| compound | symmetry | case | method | remark | result | observed |
|---|---|---|---|---|---|---|
| hexagonal HoMgNi2As2 | P63/mmc, #194 | - | r²SCAN+DMFT at 600 K with a fixed double counting | 4f levels left out | share of the density of states projected onto magnetic ions at the poorer gap edge in dynamical mean-field theory (0 if there is no gap or a wide band sets it) 0.00 %; electronic heat capacity coefficient by DMFT 7.176 mJ/(mol K²) | - |
| tetragonal Hf5TaFe4(110) | P4/mmm, #123 | 6.6 Å film | PBEsol+DMFT | - | Sommerfeld coefficient 33.89 mJ/(mol K²) | - |
| rhombohedral SrCaIrAl | R3m, #160 | - | r²SCAN+rVV10 | - | formation energy relative to the convex hull 69 meV atom⁻¹; cohesive energy E_c 4.34 eV/atom; DOS(E_F) 0.59 per eV per atom; bare Sommerfeld coefficient 5.60 mJ/(mol K²); D_calc 4.75 g cm⁻³; ΔH_f (incl. SOC) -0.449 eV/atom | - |
| trigonal ZrVInC | P-3m1, #164 | - | PBEsol+DMFT | - | Sommerfeld coefficient 7.612 mJ/(mol K²) | - |
| scheelite-type ZrGeO4 | - | - | r²SCAN | - | phonon contribution to the entropy (T = 50 K) 3.0 J/(mol K); phonon contribution to the entropy (T = 100 K) 17.4 J/(mol K); phonon contribution to the entropy (T = 200 K) 57.6 J/(mol K); phonon contribution to the entropy (T = 298 K) 94.8 J/(mol K); phonon contribution to the entropy (T = 600 K) 181.2 J/(mol K); phonon contribution to the entropy (T = 1000 K) 252.6 J/(mol K) | - |
| tetragonal CrCo4 | I4/m, #87 | - | PBEsol+DMFT | - | Sommerfeld coefficient 41.385 mJ/(mol K²) | - |
| TiAu3Zn2 | P4/mmm | - | PBEsol+DMFT | - | Sommerfeld coefficient 14.634 mJ/(mol K²) | - |
| AuRhTe2 | R-3m | - | PBEsol+DMFT | - | Sommerfeld coefficient 1.492 mJ/(mol K²) | - |
| amorphous Si78La22 oxynitride with 35% N | - | - | r²SCAN+rVV10 | a learned potential made the glass | vibrational entropy at 300 K 1.83 k_B per atom; zero-point vibrational energy 96.1 meV atom⁻¹ | - |
| monoclinic Rb3Pb2NpTe6 | C2/m, #12 | - | r²SCAN+rVV10 | - | formation energy relative to the convex hull 41 meV atom⁻¹; cohesive energy E_c 3.33 eV/atom; DOS(E_F) 0.40 per eV per atom; bare Sommerfeld coefficient 11.3 mJ/(mol K²); D_calc 6.00 g cm⁻³; ΔH_f (incl. SOC) -0.913 eV/atom | - |
| cubic Ta2MoMn | Fm-3m, #225 | - | r²SCAN | - | formation energy relative to the convex hull 60 meV atom⁻¹; cohesive energy E_c 6.30 eV/atom; DOS(E_F) 0.40 per eV per atom; bare Sommerfeld coefficient 3.76 mJ/(mol K²); D_calc 13.73 g cm⁻³; ΔH_f (incl. SOC) -0.115 eV/atom | - |
| rhombohedral YNi3 | R-3m, #166 | - | r²SCAN | - | phonon contribution to the entropy (T = 50 K) 9.2 J/(mol K); phonon contribution to the entropy (T = 100 K) 38.4 J/(mol K); phonon contribution to the entropy (T = 200 K) 90.8 J/(mol K); phonon contribution to the entropy (T = 298 K) 127.2 J/(mol K); phonon contribution to the entropy (T = 600 K) 194.4 J/(mol K); phonon contribution to the entropy (T = 1000 K) 244.8 J/(mol K) | - |
| cubic PdAlSb | F-43m, #216 | - | PBEsol+DMFT | - | Sommerfeld coefficient 1.920 mJ/(mol K²) | - |
| tetragonal Na3OsH7 | P42/mnm, #136 | - | r²SCAN | - | C_V at 50 K 40 J/(mol K); C_V at 100 K 77 J/(mol K); C_V at 200 K 116 J/(mol K); C_V at 298 K 145 J/(mol K); C_V at 600 K 202 J/(mol K); C_V at 1000 K 238 J/(mol K) | - |
| Sc4HfPd5 | P4/mmm | - | r²SCAN | - | formation energy relative to the convex hull 19 meV atom⁻¹; cohesive energy E_c 5.14 eV/atom; DOS(E_F) 0.72 per eV per atom; bare Sommerfeld coefficient 17.0 mJ/(mol K²); D_calc 8.21 g cm⁻³; ΔH_f (incl. SOC) -0.843 eV/atom | - |
| hexagonal Ca5(PO4)3F | P63/m, #176 | - | r²SCAN | - | phonon contribution to the entropy (T = 50 K) 23 J/(mol K); phonon contribution to the entropy (T = 100 K) 97 J/(mol K); phonon contribution to the entropy (T = 200 K) 254 J/(mol K); phonon contribution to the entropy (T = 298 K) 386 J/(mol K); phonon contribution to the entropy (T = 600 K) 680 J/(mol K); phonon contribution to the entropy (T = 1000 K) 928 J/(mol K) | standard entropy = 775.7 J/(mol K) for Ca10(PO4)6F2 (apatite, 298.15 K) |
| Nb2AlCo5 | C222 | - | PBEsol+DMFT | - | Sommerfeld coefficient 44.016 mJ/(mol K²) | - |
| zircon-type LuPO4 | I41/amd | - | r²SCAN | - | linear CTE α_avg (300 K) 4.501 ppm/K; α_⊥c(300 K) 4.229 ppm/K; linear thermal expansion coefficient parallel to the c axis at 300 K 5.044 ppm/K; heat-capacity-weighted average of the mode Grüneisen parameters at 300 K 0.907; molar heat capacity at constant pressure and 300 K 99.12 J/(mol K); entropy at 298.15 K 96.00 J/(mol K) | linear thermal expansion coefficient = 6.2 10⁻⁶/K (zircon, 293 to 1273 K, dilatometer), linear thermal expansion coefficient = 6 10⁻⁶/K (in the basal plane, 298 to 1273 K, high-temperature powder XRD), linear thermal expansion coefficient = 7.2 10⁻⁶/K (along c, 298 to 1273 K, high-temperature powder XRD), heat capacity = 99.72 J/(mol K) (298.15 K, fit to adiabatic and drop calorimetry), standard entropy = 99.72 J/(mol K) (298.15 K, adiabatic calorimetry) |
| AlWO4 | P21/c | - | r²SCAN+U | - | C_V at 50 K 9.6 J/(mol K); C_V at 100 K 31.8 J/(mol K); C_V at 200 K 76.8 J/(mol K); C_V at 298 K 105.0 J/(mol K); C_V at 600 K 135.0 J/(mol K); C_V at 1000 K 144.0 J/(mol K) | - |
| orthorhombic Cu2GeS3 | Imm2, #44 | - | r²SCAN | - | formation energy relative to the convex hull 11 meV atom⁻¹; cohesive energy E_c 3.83 eV/atom; DOS(E_F) 0.04 per eV per atom; bare Sommerfeld coefficient 0.48 mJ/(mol K²); D_calc 4.47 g cm⁻³ | Cu2GeS3 (β, cubic, F-43m): density = 4.36 g/cm³ (experimental) |
| Ge26As15Se59 glass (at.%) | - | - | r²SCAN+rVV10 | a learned potential made the glass | vibrational entropy at 300 K 4.80 k_B per atom; zero-point vibrational energy 28.2 meV atom⁻¹ | - |
| orthorhombic Co2Ni3Pt3 | Pmmm, #47 | - | r²SCAN | - | formation energy relative to the convex hull 16 meV atom⁻¹; cohesive energy E_c 5.17 eV/atom; DOS(E_F) 0.83 per eV per atom; bare Sommerfeld coefficient 15.68 mJ/(mol K²); D_calc 14.39 g cm⁻³; ΔH_f (incl. SOC) -0.103 eV/atom | - |
| rhombohedral Al2O3 | R-3, #148 | - | r²SCAN | - | lowest optical phonon frequency at Γ (imaginary shown as negative) 286.8 cm-1; linear CTE α_avg (300 K) 5.133 ppm/K; α_⊥c(300 K) 5.235 ppm/K; linear thermal expansion coefficient parallel to the c axis at 300 K 4.928 ppm/K; heat-capacity-weighted average of the mode Grüneisen parameters at 300 K 1.099; molar heat capacity at constant pressure and 300 K 79.00 J/(mol K) | Al2O3 (phase not stated): linear thermal expansion coefficient = 8 10⁻⁶/K (filament), linear thermal expansion coefficient = 8.5 10⁻⁶/K (along c); Al2O3 (sapphire, R-3c): heat capacity = 77.9 J/(mol K) (298 K); Al2O3 (trigonal, R-3c): linear thermal expansion coefficient = 8.1 10⁻⁶/K (single crystal, in the basal plane, 293 to 1073 K); Al2O3 (α-Al2O3, R-3c): Grüneisen parameter = 1.264 (300 K) |
| tetragonal Nb7W | I4/mmm, #139 | - | r²SCAN | - | formation energy relative to the convex hull 7 meV atom⁻¹; cohesive energy E_c 6.63 eV/atom; DOS(E_F) 1.21 per eV per atom; bare Sommerfeld coefficient 22.72 mJ/(mol K²); D_calc 9.78 g cm⁻³; ΔH_f (incl. SOC) -0.004 eV/atom | - |
| ErMoB3 | P21/m | - | r²SCAN | - | formation energy relative to the convex hull 0.0 meV atom⁻¹; DOS(E_F) 0.20 per eV per atom; bare Sommerfeld coefficient 2.40 mJ/(mol K²); D_calc 8.69 g cm⁻³ | - |
| tetragonal SrRuO3 | I4/mcm, #140 | +1% biaxial strain in the (110) plane | PBEsol+DMFT | - | Sommerfeld coefficient 39.635 mJ/(mol K²) | SrRuO3 (Pnma): Sommerfeld coefficient = 30 mJ/(mol K²) (from 1 to 7 K, by relaxation calorimetry, on a polycrystal) |
| Ba2SeTe | R-3m | - | PBEsol | - | lowest optical phonon frequency at Γ (imaginary shown as negative) 72.65 cm-1; linear CTE α_avg (300 K) 14.23 ppm/K; heat-capacity-weighted average of the mode Grüneisen parameters at 300 K 1.437; molar heat capacity at constant pressure and 300 K 100.00 J/(mol K); entropy at 298.15 K 191.84 J/(mol K) | - |
| CsCl-type ScAg | - | - | PBEsol | - | linear CTE α_avg (300 K) 13.88 ppm/K; heat-capacity-weighted average of the mode Grüneisen parameters at 300 K 1.805; molar heat capacity at constant pressure and 300 K 50.48 J/(mol K); entropy at 298.15 K 83.26 J/(mol K) | - |
| monoclinic Sr2Pt2Bi | C2/c, #15 | - | r²SCAN+rVV10 | - | formation energy relative to the convex hull 89 meV atom⁻¹; cohesive energy E_c 4.62 eV/atom; DOS(E_F) 0.48 per eV per atom; bare Sommerfeld coefficient 5.70 mJ/(mol K²); D_calc 10.15 g cm⁻³; ΔH_f (incl. SOC) -0.825 eV/atom | - |
| ordered Hf0.5Zr0.5O2 | I41/a, #88 | - | r²SCAN | - | C_V at 50 K 9.3 J/(mol K); C_V at 100 K 23.7 J/(mol K); C_V at 200 K 44.7 J/(mol K); C_V at 298 K 56.7 J/(mol K); C_V at 600 K 69.0 J/(mol K); C_V at 1000 K 72.6 J/(mol K) | - |
| (SiO2)0.783(BaO)0.159(B2O3)0.058 glass | - | - | r²SCAN+rVV10 | a learned potential made the glass | vibrational entropy at 300 K 1.94 k_B per atom; zero-point vibrational energy 100 meV atom⁻¹ | - |
| β-Co(111) | - | 6.0 Å film | PBEsol+DMFT | - | Sommerfeld coefficient 15.72 mJ/(mol K²) | - |